Simulation summary

| Formula | Symmetry | System | Method | Remark | Result | lab value |
|---|---|---|---|---|---|---|
| CSi<sub>3</sub> | P-4m2 | - | r²SCAN+SOC | The undoped crystal's own electrons and holes change the coefficient by 10 μV/K or more up to 10²⁰ per cm³ at 300 K, up to 10²¹ at 600 K and up to 10²¹ at 900 K, and the second set's often at heavier doping and lower temperature too. Those values hang on the overlap, and on giving electrons and holes the same relaxation time. r2SCAN can close a real gap. HSE06 gives these bands no gap | undoped Seebeck coefficient with scattering by density of states (300 K) 16 μV/K; undoped Seebeck coefficient with scattering by density of states (600 K) -12 μV/K; undoped Seebeck coefficient with scattering by density of states (900 K) -32 μV/K | - |
| PdSe<sub>2</sub>Tl<sub>2</sub> | Pbam | holes | r²SCAN+SOC | The undoped crystal's own electrons and holes change the coefficient by 10 μV/K or more up to 10²⁰ per cm³ at 300 K, up to 10²⁰ at 600 K and up to 10²¹ at 900 K, and the second set's often at heavier doping and lower temperature too. Those values, of which some even have their sign reversed, hang on the overlap, and on giving electrons and holes the same relaxation time. r2SCAN can close a real gap. HSE06 gives these bands a gap of 0.11 eV | Seebeck coefficient at 300 K (doping 1e+18 per cm³) -46 μV/K; Seebeck coefficient at 300 K (doping 1e+19 per cm³) -44 μV/K; Seebeck coefficient at 300 K (doping 1e+20 per cm³) -18 μV/K; Seebeck coefficient at 300 K (doping 1e+21 per cm³) 38 μV/K | - |
| PdSe | P63/mmc | - | DFT-r2SCAN | - | calculated band gap 0.00 eV | PdSe (P42/m): band gap 0.2 eV (thermal gap) |
| GaN<sub>5</sub>O<sub>14</sub> | C2 | - | DD-RSH-CAM with spin-orbit coupling | - | calculated band gap 7.37 eV | - |
| hexagonal Si<sub>2</sub>V | - | - | DFT-r2SCAN | - | highest mode slope 3.3 cm-1/GPa; highest mode Gruneisen parameter 1.43; least Gruneisen parameter of modes from 50 cm-1 -0.2; bulk modulus 187 GPa | bulk modulus 167.2 GPa (single crystal, Hill average of measured single-crystal elastic constants) |
| non-crystalline SiO<sub>2</sub>–Ga<sub>2</sub>O<sub>3</sub>–ZnO–WO<sub>3</sub> (34.5 mol% SiO<sub>2</sub>, 14.9 mol% Ga<sub>2</sub>O<sub>3</sub>, 28.7 mol% ZnO, 21.8 mol% WO<sub>3</sub>) | - | - | r²SCAN+rVV10 | a learned potential made the glass | electronic dielectric constant 3.03; static dielectric constant 8.35 | - |
| Al<sub>8</sub>Cu<sub>4</sub>Th | I4/mmm | - | r²SCAN+rVV10 | - | density 5.85 g/cm³; energy above competing phases 7 meV/atom; cohesive energy 4.36 eV/atom; states at Fermi level 0.36 per eV per atom | - |
| Co<sub>8</sub>Fe | P-31m | - | DFT-r2SCAN | - | largest atomic moment 2.88 μB; magnetisation 2.06 T; size of the spin polarisation at Fermi level 62 %; lead of parallel spins over the best other order 123 meV per magnetic atom | - |
| non-crystalline Si<sub>0.68</sub>Al<sub>0.26</sub>B<sub>0.06</sub>O<sub>1.38</sub>N<sub>0.3</sub> | - | - | r²SCAN+rVV10 | a learned potential made the glass | longitudinal speed of sound 7.03 km/s; transverse speed of sound 4.12 km/s | - |
| Ni(001) on Y2SiO5(001) (X2 oxyorthosilicate structure) | - | - | r²SCAN+rVV10 | this method failed a lab check: a work of adhesion's change between two substrates | work of separation 1.37 J/m²; work of adhesion (at most twice the metal's surface energy) 1.37 J/m²; contact angle 122 degrees | - |
| BeF<sub>4</sub>KLi | P6<sub>3</sub> | - | DFT-r2SCAN | - | hole mass (in the ab plane) 29 m_e; hole mass (along c) 4.3 m_e | - |
| cubic HfO<sub>2</sub> | - | - | DFT-r2SCAN | - | highest polar longitudinal frequency 634 cm-1 | - |